According to HSE06+D3, CF5NS2 (space group P-1) (+1% biaxial strain in the (100) plane) has a lattice constant a of 4.813 Å, a b-axis lattice constant of 7.399 Å, a c of 8.022 Å, a calculated density of 2.167 g/cm³, an average nearest-neighbor distance ⟨dNN⟩ of 1.492 Å and a minimum first-shell coordination distance d_min of C of 1.216 Å. Experimentally, CF5NS2 (P-1) has a = 4.851, b = 7.407, c = 7.946 Å (single crystal, low-temperature single-crystal X-ray diffraction, on the paper's own axes).
At the HSE06+D3 level, helium (space group No. 229) (at 2 GPa) shows a lattice constant a of 2.682 Å, a calculated density of 0.689 g/cm³, an average nearest-neighbor distance ⟨dNN⟩ of 2.322 Å and an average distance from the He site to its 8 nearest neighbors of 2.322 Å.
According to r²SCAN, Al2Se2Te (space group No. 109) (at 8 GPa) has a lattice constant a of 6.894 Å, a c of 9.962 Å, a calculated density of 4.763 g/cm³, an average nearest-neighbor distance ⟨dNN⟩ of 2.384 Å, a minimum first-shell coordination distance d_min of Te of 2.534 Å and a longest Te bond length in the first coordination shell of 2.534 Å.
At the GGA-PBEsol level, palladium diselenide (space group No. 205) shows a lattice constant a of 6.151 Å, a calculated density of 7.545 g/cm³ and an average nearest-neighbor distance ⟨dNN⟩ of 2.489 Å. When PdSe2 (distorted pyrite-type orthorhombic, Pbca) is measured, the density is 6.77 g/cm³.
At the GGA-PBEsol level, B1 sodium bromide shows a lattice constant a of 5.931 Å. In experiments on it, a = 5.97 Å.
At the GGA-PBEsol level, Na2US3 (space group No. 12) shows a lattice constant a of 6.854 Å, a b-axis lattice constant of 11.86 Å, a c of 6.947 Å, a calculated density of 4.736 g/cm³, an average nearest-neighbor distance ⟨dNN⟩ of 2.724 Å and an interaxial angle β in the conventional cell of 109.3 deg.
According to r²SCAN0, β-germanium disulfide has a lattice constant a of 6.760 Å, a b-axis lattice constant of 16.230 Å, a c of 12.219 Å and a beta of 91.09 deg. Experimentally, it has a = 6.695, b = 16.037, c = 11.423 Å (monoclinic layered, single crystal, 300 K, single-crystal X-ray diffraction, on the paper's own axes).
According to r²SCAN, La substituting for Nb in Nb4O5 (space group P42/nmc) (1 in 16) has a lattice constant a of 6.714 Å, a c of 4.907 Å, an avg. dopant–NN distance (5 neighbors) of 2.328 Å and a lattice volume change on a per-atom basis of 3.601 %.
At the GGA-PBEsol level, TiCoNi2 (space group No. 123) (+2% biaxial strain in the (001) plane) shows a lattice constant a of 3.572 Å, a c of 3.561 Å, a calculated density of 8.191 g/cm³, an average nearest-neighbor distance ⟨dNN⟩ of 2.522 Å, a minimum first-shell coordination distance d_min of Ti of 2.522 Å and a longest Ti bond length in the first coordination shell of 2.526 Å.
At the optB86b-vdW level, RbPb2Br5 (space group I4/mcm) shows a lattice constant a of 8.423 Å and a c of 14.364 Å. Measurements on it find a = 8.445, c = 14.593 Å (tetragonal (NH4)Pb2Br5 type, 300 K, synchrotron X-ray powder diffraction).
According to r²SCAN, HfTa4C3N (space group Cm) has a lattice constant a of 9.969 Å, a b-axis lattice constant of 4.453 Å, a c of 7.046 Å, a calculated density of 14.28 g/cm³, an average nearest-neighbor distance ⟨dNN⟩ of 2.152 Å and an interaxial angle β in the conventional cell of 134.9 deg.
At the HSE06 level, Li2MgZnAs2 (space group P-4m2) shows a lattice constant a of 4.279 Å, a c of 6.055 Å, a calculated density of 3.795 g/cm³, an average nearest-neighbor distance ⟨dNN⟩ of 2.612 Å and an average distance from Zn to its 4 nearest neighbors of 2.593 Å.
At the r²SCAN level, SrIn2I4 (space group No. 12) shows a lattice constant a of 15.70 Å, a b-axis lattice constant of 4.784 Å, a c of 10.55 Å, a calculated density of 4.409 g/cm³, an average nearest-neighbor distance ⟨dNN⟩ of 3.275 Å and an interaxial angle β in the conventional cell of 128.3 deg.
At the r²SCAN level, Y2Sc2BiTe3 (space group No. 65) shows a lattice constant a of 8.589 Å, a b-axis lattice constant of 12.19 Å, a c of 4.294 Å, a calculated density of 6.350 g/cm³ and an average nearest-neighbor distance ⟨dNN⟩ of 3.030 Å.
At the r²SCAN level, MgZnIn4O8 (space group No. 216) (-0.75% uniaxial strain along [111]) shows a lattice constant a of 8.926 Å, a calculated density of 6.324 g/cm³, an average nearest-neighbor distance ⟨dNN⟩ of 2.067 Å, a minimum first-shell coordination distance d_min of O of 2.017 Å, a longest O bond length in the first coordination shell of 2.184 Å and an average transverse strain of 0.216 %.
At the r²SCAN level, LaSc2O4 (space group I41/amd) shows a lattice constant a of 6.564 Å and a c of 9.294 Å.
According to r²SCAN+rVV10, CaGeCl4 (space group C2/m) has a lattice constant a of 13.46 Å, a b-axis lattice constant of 3.975 Å, a c of 6.904 Å, a calculated density of 2.662 g/cm³, an average nearest-neighbor distance ⟨dNN⟩ of 2.686 Å and an average distance from Ge to its 6 nearest neighbors of 2.686 Å.
At the rVV10 level, Er substituting for Bi in tetradymite (Bi2Te2S) (space group R-3m) (1 in 14) shows a lattice constant a of 4.331 Å, a c of 30.24 Å, an avg. dopant–NN distance (6 neighbors) of 2.962 Å and a lattice volume change on a per-atom basis of -0.422 %.
At the r²SCAN level, Sr2As (space group No. 139) shows a lattice constant a of 4.837 Å, a c of 16.87 Å, a calculated density of 4.209 g/cm³, an average nearest-neighbor distance ⟨dNN⟩ of 3.185 Å and an average distance from As to its 9 nearest neighbors of 3.378 Å.
According to rev-vdW-DF2, cesium bismuth bromide (space group No. 164) has a lattice constant a of 7.927 Å and a c of 9.841 Å. In the lab, it shows a = 7.967, c = 9.842 Å (layered vacancy-ordered perovskite, 300 K, powder XRD).
According to LAK, honeycomb lithium iridate has a lattice constant a of 5.101 Å, a b-axis lattice constant of 8.991 Å, a c of 5.130 Å and a beta of 108.80 deg. As measured, it has a = 5.17, b = 8.937, c = 5.123 Å (powder XRD, on the paper's own axes).
According to r²SCAN, a substitutional hafnium impurity at the magnesium site (Hf_Mg) in wolframite-type magnesium molybdate (space group No. 13) (1 in 4) has a lattice constant a of 4.735 Å, a b-axis lattice constant of 5.683 Å, a c of 4.963 Å, an avg. dopant–NN distance (6 neighbors) of 2.088 Å and a lattice volume change on a per-atom basis of 2.226 %.
At the r²SCAN+D3(BJ) level, 1T-vanadium diselenide (space group No. 164) (-1.6% biaxial strain in the (0001) plane) shows a lattice constant a of 3.347 Å, a c of 6.166 Å, a calculated density of 5.800 g/cm³, an average nearest-neighbor distance ⟨dNN⟩ of 2.478 Å, a minimum first-shell coordination distance d_min of Se of 2.478 Å and a longest Se bond length in the first coordination shell of 2.478 Å. In the lab, unstrained VSe2 (1T trigonal, P-3m1) shows a = 3.356, c = 6.104 Å (powder X-ray diffraction).
At the r²SCAN level, MgAuSb (space group No. 216) shows a lattice constant a of 6.473 Å, a calculated density of 8.402 g/cm³, an average nearest-neighbor distance ⟨dNN⟩ of 2.803 Å, a minimum first-shell coordination distance d_min of Au of 2.803 Å and a longest Au bond length in the first coordination shell of 2.803 Å.